compound; symmetry; system; expt.; functional; remark; result
hexagonal Tb2Co2I; P6_3/mmc, hexagonal; -; -; r2SCAN meta-GGA; -; "plasma frequency 2.46 eV; rms Fermi velocity 3.54 ×10⁵ m/s; resistivity times mean free path 32.0 ×10⁻¹⁶ Ω m²; lowest plasma frequency 1.19 eV; highest plasma frequency 2.89 eV; resistivity times mean free path along best axis 24.0 ×10⁻¹⁶ Ω m²"
orthorhombic MgPdAl; Pnma, orthorhombic; -; -; r2SCAN meta-GGA; -; volume 16.6 Å³/atom
YPdP; P63/mmc; -; -; r2SCAN meta-GGA; -; "plasma frequency 2.86 eV; rms Fermi velocity 4.23 ×10⁵ m/s; resistivity times mean free path 30.4 ×10⁻¹⁶ Ω m²; lowest plasma frequency 2.06 eV; highest plasma frequency 3.18 eV; resistivity times mean free path along best axis 26.5 ×10⁻¹⁶ Ω m²"
orthorhombic CaLa3O4Se3; Amm2, orthorhombic; -; -; r2SCAN meta-GGA; -; "unscreened plasma energy of free electrons 3.13 eV; least unscreened plasma energy over polarisations 0.19 eV; lowest plasmon 3.39 eV; width of clear window above plasmon 0.00 eV; plasmonic quality −ε1/ε2 at 633 nm 1.1; sunlight absorbed by an opaque piece 67 %"
Zr6AlGa2N3; C2/m; -; -; DFT (PBEsol); -; "longitudinal speed of sound in a polycrystal 6.277 km/s; transverse speed of sound in a polycrystal 3.532 km/s; elastic Debye temperature 465.8 K"
orthorhombic Co6GaAl5; Cmmm, orthorhombic; -; -; r2SCAN meta-GGA; -; "rms displacement along one axis at 0 K (Co) 0.037 Å; rms displacement along one axis at 0 K (Ga) 0.036 Å; rms displacement along one axis at 0 K (Al) 0.045 Å"
CuAu-ordered Ga2SbAs; P-4m2; -; -; r2SCAN+rVV10 and r2SCAN; -; "elastic constant (C11) 124 GPa; elastic constant (C12) 22.0 GPa; elastic constant (C13) 45.2 GPa; elastic constant (C33) 102 GPa; elastic constant (C44) 50.0 GPa; elastic constant (C66) 28.3 GPa"
PtCuAl4; P4/mmm; -; -; r2SCAN meta-GGA; -; formation energy -0.59 eV/atom
SrTiO3/SrSnO3 heterojunction, pseudomorphic on LaAl0.25Sc0.75O3(001); -; -; -; a dielectric-dependent hybrid + spin-orbit coupling; -; "hole barrier from the first layer into the second 1.03 eV; calculated first layer's gap 3.37 eV; calculated second layer's gap 4.54 eV"
Sr4BeSb2Te2; P42/mmc; -; -; r2SCAN+rVV10; -; "density 4.78 g/cm³; energy above competing phases 33 meV/atom; cohesive energy 3.86 eV/atom"
monoclinic K2Mn3S4; P2/c, monoclinic; neutral K vacancy (site 2 of 2), supercell size: 36 atoms; -; r2SCAN meta-GGA; not the ground state; "net spin moment of the cell 59 μB; largest spin moment on one atom 4.351 μB"
monoclinic La7Rh4Pt; Cm, monoclinic; -; -; r2SCAN meta-GGA; -; states at the Fermi level 0.67 per eV per atom
(130) orthorhombic Cu3VO6 surface; Cmc2_1, orthorhombic; -; -; r2SCAN+U; may be polar; surface energy 0.87 J/m2
3R-NbS2; -; +0.5% (0001) biaxial strain; -; HSE06+D3(BJ); -; lowest optical phonon at the zone centre (negative if imaginary) 235.5 cm⁻¹
SrGeSe2; P21/c; (100) surface; -; HSE06, as a correction to r2SCAN+rVV10; -; "surface ionisation energy by HSE06 6.53 eV; surface electron affinity by HSE06 4.34 eV"
Mg2Ir2In; P4/mbm; -; -; r2SCAN meta-GGA; -; "quadrupole coupling size (In) 581 MHz; highest NQR line (In) 96.9 MHz"
tetragonal Mn2CoIr; I-4m2, tetragonal; -; -; r2SCAN meta-GGA; metallic, and in good metals electrons carry most of the heat; "bulk over shear modulus 1.71; longitudinal sound speed 4.94 km/s; transverse sound speed 2.83 km/s; mean sound speed 3.15 km/s; Debye temperature 398 K; minimum lattice thermal conductivity 1.1 W/(m K)"
orthorhombic BaSiN2; Pnma, orthorhombic; -; BaSiN2 (Cmce): band gap 4.1 eV (powder, diffuse reflectance); r2SCAN meta-GGA; -; calculated band gap 2.36 eV
tetragonal Li2Mg3Pt2Ga; P-4m2, tetragonal; -; -; r2SCAN meta-GGA; -; "nearest neighbours (Li–Ga) 2.67 Å; nearest neighbours (Li–Mg) 2.67 Å; nearest neighbours (Mg–Pt) 2.68 Å"
monoclinic Ag5ZnAl6; C2/m, monoclinic; -; -; r2SCAN meta-GGA; -; volume 16.3 Å³/atom
orthorhombic NaB3H8; Pmn2_1, orthorhombic; -; -; r2SCAN+rVV10; -; "mean Bader basin volume (Na) 9.5 Å³; mean Bader basin volume (B) 4.7 Å³; mean Bader basin volume (H) 9.1 Å³"
Tl4GeS4; Cc; -; -; r2SCAN and r2SCAN+rVV10; signs depend on the cell's orientation; "Pockels coefficient (r11) -11.7 pm/V; Pockels coefficient (r42) -3.52 pm/V; Pockels coefficient (r31) -3.18 pm/V; Pockels coefficient (r51) -2.73 pm/V; Pockels coefficient (r33) 2.41 pm/V; Pockels coefficient (r13) -2.17 pm/V"
trigonal Ba3La6CoNi2; P-31m, trigonal; -; -; DFT (PBEsol); -; formation energy -0.07 eV/atom
monoclinic La3Mg2Pd4; C2/m, monoclinic; -; -; r2SCAN meta-GGA; -; "mean Bader basin volume (La) 23.3 Å³; mean Bader basin volume (Mg) 8.1 Å³; mean Bader basin volume (Pd) 31.6 Å³"
trigonal BaCd2SbAs; P3m1, trigonal; -; -; r2SCAN+rVV10; -; "colour CIELAB (L*) 72; colour CIELAB (a*) 1; colour CIELAB (b*) 2; colour CIELAB (C*) 2"
monoclinic K2ThSnSe2S2; P2/m, monoclinic; -; -; DFT (PBEsol); -; bulk modulus 37 GPa
CuMg2InS4; I-42m; -; -; r2SCAN + spin-orbit coupling; -; "undoped Seebeck coefficient (a, 900 K) -707 μV/K; undoped Seebeck coefficient (c, 900 K) -772 μV/K"
CrCoIr6; P4/mmm; -; -; r2SCAN meta-GGA; -; "shear modulus 197 GPa; Young's modulus 488 GPa; Poisson ratio 0.24; density 19.2 g/cm³; hydrostatic bulk modulus 311 GPa; universal anisotropy index 0.34"
hexagonal LaIrSb; P6_3/mmc, hexagonal; -; -; DFT (PBEsol); -; calculated band gap 0.00 eV
zircon-type BiVO4; -; +1.6% biaxial strain parallel to (100), zero out-of-plane strain; unstrained BiVO4 (phase not stated): refractive index 2.45 (at 670 nm, mean index); HSE06+BSE; -; "binding energy of the lowest direct exciton 0.724 eV; energy of the lowest bright exciton 3.481 eV; refractive index at 589 nm with excitons 2.434"
(110) cubic Ti6PdSb surface; Pm-3, cubic; a half-occupied layer of PdSb termination above 2 Ti; -; r2SCAN meta-GGA; -; tensile surface stress averaged over directions 1.8 N/m
Zr5NiPb3; P63/mcm; -; -; r2SCAN meta-GGA; -; volume 21.8 Å³/atom